{"compound": "Nb2Te3", "space_group": "P21/m", "method": "r2SCAN meta-GGA", "formation energy relative to the convex hull [meV/atom]": 32, "energy of cohesion [eV/atom]": 4.46, "electronic density of states at the Fermi level N(EF) [per eV per atom]": 0.42, "unenhanced Sommerfeld coefficient γ [mJ/(mol K²)]": 5.00, "density ρ [g/cm3]": 7.48, "formation energy with SOC [eV/atom]": -0.516}
{"compound": "Chevrel phase Mo6CaSe8", "method": "r2SCAN meta-GGA", "formation energy relative to the convex hull [meV/atom]": 6, "energy of cohesion [eV/atom]": 4.57, "electronic density of states at the Fermi level N(EF) [per eV per atom]": 0.55, "unenhanced Sommerfeld coefficient γ [mJ/(mol K²)]": 19.5, "density ρ [g/cm3]": 6.53}
{"compound": "Ni5Rh6Zn", "space_group": "Immm", "method": "r2SCAN meta-GGA", "formation energy relative to the convex hull [meV/atom]": 62, "energy of cohesion [eV/atom]": 4.79, "electronic density of states at the Fermi level N(EF) [per eV per atom]": 0.98, "unenhanced Sommerfeld coefficient γ [mJ/(mol K²)]": 27.8, "density ρ [g/cm3]": 10.69}
{"compound": "Ca6HfO8", "space_group": "Fm-3m", "method": "first-order quasi-harmonic phonons in HSE06 (with r2SCAN's k-mesh correction)", "HSE06 direction-averaged linear CTE at 300 K [×10⁻⁶ K⁻¹]": 11.4, "linear expansion coefficient α averaged over 300–1000 K with the HSE06 hybrid functional [×10⁻⁶ K⁻¹]": 12.8, "thermodynamic Grüneisen parameter at 300 K calculated with the HSE06 hybrid functional": 1.52, "(∂P/∂T)_V at 300 K (HSE06) [MPa/K]": 3.57, "KR (300 K, HSE06) [GPa]": 101.8, "HSE06 isobaric heat capacity at 300 K [J/(mol K)]": 314}
{"compound": "LiNb2B6", "space_group": "P6/mmm", "method": "r2SCAN meta-GGA", "formation energy relative to the convex hull [meV/atom]": 0.0, "energy of cohesion [eV/atom]": 6.38, "electronic density of states at the Fermi level N(EF) [per eV per atom]": 0.22, "unenhanced Sommerfeld coefficient γ [mJ/(mol K²)]": 4.59, "density ρ [g/cm3]": 5.32}
{"compound": "Al6Sr5", "space_group": "P-6m2, No. 187", "method": "r2SCAN meta-GGA", "formation energy relative to the convex hull [meV/atom]": 20, "energy of cohesion [eV/atom]": 3.03, "electronic density of states at the Fermi level N(EF) [per eV per atom]": 0.58, "unenhanced Sommerfeld coefficient γ [mJ/(mol K²)]": 15.1, "density ρ [g/cm3]": 3.13}
{"compound": "BaPtZn4", "space_group": "Pmma", "method": "r2SCAN meta-GGA", "formation energy relative to the convex hull [meV/atom]": 71, "energy of cohesion [eV/atom]": 2.66, "electronic density of states at the Fermi level N(EF) [per eV per atom]": 0.49, "unenhanced Sommerfeld coefficient γ [mJ/(mol K²)]": 6.90, "density ρ [g/cm3]": 7.75, "formation energy with SOC [eV/atom]": -0.381}
{"compound": "PdSbAs", "space_group": "P2_13, No. 198", "method": "r2SCAN+rVV10, harmonic, at constant volume", "molar heat capacity at constant volume at 298 K (harmonic, r²SCAN) [J/(mol K)]": 70.8}
{"compound": "amorphous Ge61Ti39 oxide", "method": "r2SCAN+rVV10", "remark": "a learned potential made the glass", "vibrational entropy at 300 K [k_B per atom]": 2.24, "ZPE [meV/atom]": 77.9}
{"compound": "Fe8Hf3Mg", "space_group": "R3m, No. 160", "method": "r2SCAN meta-GGA", "formation energy relative to the convex hull [meV/atom]": 43, "energy of cohesion [eV/atom]": 4.99, "electronic density of states at the Fermi level N(EF) [per eV per atom]": 0.60, "unenhanced Sommerfeld coefficient γ [mJ/(mol K²)]": 16.9, "density ρ [g/cm3]": 9.76, "formation energy with SOC [eV/atom]": -0.154}
{"compound": "TiCo4Ag3", "space_group": "I4/mmm", "method": "PBEsol+DMFT", "electronic heat capacity coefficient [mJ/(mol K²)]": 130.64}
{"compound": "RhTa5", "space_group": "C2/m, No. 12", "method": "r2SCAN meta-GGA", "formation energy relative to the convex hull [meV/atom]": 0.0, "energy of cohesion [eV/atom]": 7.78, "electronic density of states at the Fermi level N(EF) [per eV per atom]": 0.55, "unenhanced Sommerfeld coefficient γ [mJ/(mol K²)]": 7.80, "density ρ [g/cm3]": 16.22, "formation energy with SOC [eV/atom]": -0.250}
{"compound": "TaV2WTe8", "space_group": "Imm2", "method": "PBEsol+DMFT", "electronic heat capacity coefficient [mJ/(mol K²)]": 45.83}
{"compound": "Pd2Pt2Co", "space_group": "I4/mmm, No. 139", "method": "PBEsol+DMFT", "electronic heat capacity coefficient [mJ/(mol K²)]": 51.20}
{"compound": "Ir3Ag2Co2", "space_group": "Cm, No. 8", "method": "PBEsol+DMFT", "electronic heat capacity coefficient [mJ/(mol K²)]": 55.202}
{"compound": "Al3Co8C", "space_group": "P422, No. 89", "method": "PBEsol+DMFT", "electronic heat capacity coefficient [mJ/(mol K²)]": 125.9}
{"compound": "BaGe2 (barium digermanide)", "space_group": "P4_332, No. 212", "method": "r2SCAN, harmonic", "high-to-low edge ratio of the lowest-lying vibrational band gap at the r2SCAN level (1 if no gap opens)": 1, "DFT-r2SCAN zero point energy [meV/atom]": 22.0, "phonon entropy at 298 K calculated with r2SCAN [J/(mol K)]": 126.6}
{"compound": "Mg3ZnGa", "space_group": "P1", "method": "r2SCAN meta-GGA", "formation energy relative to the convex hull [meV/atom]": 101, "energy of cohesion [eV/atom]": 1.94, "electronic density of states at the Fermi level N(EF) [per eV per atom]": 0.34, "unenhanced Sommerfeld coefficient γ [mJ/(mol K²)]": 4.00, "density ρ [g/cm3]": 3.57}
{"compound": "L12 Cu3Ag", "space_group": "Pm-3m", "method": "r2SCAN meta-GGA", "constant-volume heat capacity at 50 K [J/(mol K)]": 32.0, "constant-volume heat capacity at 100 K [J/(mol K)]": 69.2, "constant-volume heat capacity at 200 K [J/(mol K)]": 90.4, "constant-volume heat capacity at 298 K [J/(mol K)]": 95.2, "constant-volume heat capacity at 600 K [J/(mol K)]": 98.8, "constant-volume heat capacity at 1000 K [J/(mol K)]": 99.2}
{"compound": "Ga2K3Sb2", "space_group": "Immm, No. 71", "method": "r2SCAN+rVV10", "formation energy relative to the convex hull [meV/atom]": 0.0, "energy of cohesion [eV/atom]": 2.55, "electronic density of states at the Fermi level N(EF) [per eV per atom]": 0.26, "unenhanced Sommerfeld coefficient γ [mJ/(mol K²)]": 4.27, "density ρ [g/cm3]": 3.54, "formation energy with SOC [eV/atom]": -0.494}
{"compound": "TiO2-II", "space_group": "Pbcn", "method": "r2SCAN meta-GGA", "vibrational entropy S_vib at T = 50 K [J/(mol K)]": 1.2, "vibrational entropy S_vib at T = 100 K [J/(mol K)]": 7.5, "vibrational entropy S_vib at T = 200 K [J/(mol K)]": 27.6, "vibrational entropy S_vib at T = 298 K [J/(mol K)]": 47.1, "vibrational entropy S_vib at T = 600 K [J/(mol K)]": 91.2, "vibrational entropy S_vib at T = 1000 K [J/(mol K)]": 127.2, "experiment": "standard entropy = 46.5 J/(mol K) (polycrystal, 298.15 K, relaxation calorimetry)"}
{"compound": "InAl3P4", "space_group": "Cm, No. 8", "method": "PET-OMAD-S (machine-learned potential)", "average linear thermal expansion coefficient at 300 K [×10⁻⁶ K⁻¹]": 2.905, "mode-averaged Grüneisen parameter at T = 300 K": 0.415, "constant-pressure heat capacity at 300 K [J/(mol K)]": 170.24, "S(298.15 K) [J/(mol K)]": 197.68}
{"compound": "Cu3PtY4", "space_group": "Pmm2, No. 25", "method": "r2SCAN meta-GGA", "formation energy relative to the convex hull [meV/atom]": 8, "energy of cohesion [eV/atom]": 4.76, "electronic density of states at the Fermi level N(EF) [per eV per atom]": 0.69, "unenhanced Sommerfeld coefficient γ [mJ/(mol K²)]": 12.96, "density ρ [g/cm3]": 7.08, "formation energy with SOC [eV/atom]": -0.527}
{"compound": "Ir2CoGe4", "space_group": "C2/m", "system": "(110) surface, 9.8 Å film", "method": "PBEsol+DMFT", "remark": "doubtful: the k-mesh, or the interpolation on it, may be too coarse", "electronic heat capacity coefficient [mJ/(mol K²)]": 9.037}
{"compound": "HfRhGa", "space_group": "Pnma", "method": "PBEsol+DMFT", "electronic heat capacity coefficient [mJ/(mol K²)]": 3.132}
{"compound": "SnPbMg2Li4", "space_group": "P-4m2, No. 115", "method": "r2SCAN meta-GGA", "formation energy relative to the convex hull [meV/atom]": 4, "energy of cohesion [eV/atom]": 2.34, "electronic density of states at the Fermi level N(EF) [per eV per atom]": 0.07, "unenhanced Sommerfeld coefficient γ [mJ/(mol K²)]": 1.20, "density ρ [g/cm3]": 4.22, "formation energy with SOC [eV/atom]": -0.373}
{"compound": "SnTlGe2Br8", "space_group": "P-1, No. 2", "method": "r2SCAN+rVV10", "formation energy relative to the convex hull [meV/atom]": 101, "energy of cohesion [eV/atom]": 2.78, "electronic density of states at the Fermi level N(EF) [per eV per atom]": 0.19, "unenhanced Sommerfeld coefficient γ [mJ/(mol K²)]": 5.4, "density ρ [g/cm3]": 4.62, "formation energy with SOC [eV/atom]": -0.613}
{"compound": "Nb2YB6 (10-10)", "space_group": "P6/mmm, No. 191", "system": "thickness t = 4.7 Å", "method": "PBEsol+DMFT", "electronic heat capacity coefficient [mJ/(mol K²)]": 12.258}
{"compound": "Ru2SrBaO6", "space_group": "P6_3/mmc, No. 194", "method": "PBEsol+DMFT", "electronic heat capacity coefficient [mJ/(mol K²)]": 37.58}
{"compound": "Y6PdAl2", "space_group": "P42/mnm", "method": "r2SCAN meta-GGA", "formation energy relative to the convex hull [meV/atom]": 71, "energy of cohesion [eV/atom]": 4.37, "electronic density of states at the Fermi level N(EF) [per eV per atom]": 0.77, "unenhanced Sommerfeld coefficient γ [mJ/(mol K²)]": 16.29, "density ρ [g/cm3]": 4.81}
{"compound": "Pt2V3Ti3", "space_group": "R32, No. 155", "method": "r2SCAN meta-GGA", "formation energy relative to the convex hull [meV/atom]": 0.0, "energy of cohesion [eV/atom]": 5.54, "electronic density of states at the Fermi level N(EF) [per eV per atom]": 0.68, "unenhanced Sommerfeld coefficient γ [mJ/(mol K²)]": 12.80, "density ρ [g/cm3]": 9.66, "formation energy with SOC [eV/atom]": -0.619}
{"compound": "GaCu18", "space_group": "R-3, No. 148", "method": "r2SCAN meta-GGA", "formation energy relative to the convex hull [meV/atom]": 2, "energy of cohesion [eV/atom]": 3.86, "electronic density of states at the Fermi level N(EF) [per eV per atom]": 0.29, "unenhanced Sommerfeld coefficient γ [mJ/(mol K²)]": 13.1, "density ρ [g/cm3]": 9.15}